{"formula": "K2GaAs2 (P21/c, Z = 8, diffraction)", "source": "measured", "cell volume": "1257 Å³, or 31.43 Å³ per atom"}
{"formula": "Cs3W2Cl9 (P63/mmc, 28 atoms per cell, diffraction)", "source": "measured", "cell volume": "807.1 Å³, or 28.83 Å³ per atom"}
{"formula": "EuZnGeS4 (Fddd, 224 atoms per cell, 296 K, diffraction)", "source": "measured", "cell volume": "5161 Å³, or 23.04 Å³ per atom"}
{"formula": "MgTl (CsCl type, Pm-3m, Z = 1)", "source": "measured", "cell volume": "47.83 Å³, or 23.92 Å³ per atom"}
{"formula": "V3Si (Pm-3n, 8 atoms per cell, diffraction)", "source": "measured", "cell volume": "105.2 Å³, or 13.15 Å³ per atom"}
{"formula": "HfRe2 (MgZn2 type (C14), P63/mmc, Z = 4)", "source": "measured", "cell volume": "205 Å³, or 17.09 Å³ per atom"}
{"formula": "GdNi3 (PuNi3 type, R-3m, hexagonal axes, 36 atoms per cell, powder)", "source": "measured", "cell volume": "528.7 Å³, or 14.69 Å³ per atom"}
{"formula": "NdFeO3 (Pnma, Z = 4, powder XRD)", "source": "measured", "cell volume": "236.4 Å³, or 11.82 Å³ per atom"}
{"formula": "Si3N4 (α, P31c, 28 atoms per cell, single crystal)", "source": "measured", "cell volume": "293.1 Å³, or 10.47 Å³ per atom"}
{"formula": "BaPo (Fm-3m, 8 atoms per cell)", "source": "measured", "cell volume": "360.8 Å³, or 45.10 Å³ per atom"}
{"formula": "CoCr2O4 (spinel, Fd-3m, Z = 8, X-ray diffraction)", "source": "measured", "cell volume": "578.4 Å³, or 10.33 Å³ per atom"}
{"formula": "CsLaCdTe3 (Cmcm, Z = 4, 293 K, diffraction)", "source": "measured", "cell volume": "942.8 Å³, or 39.28 Å³ per atom"}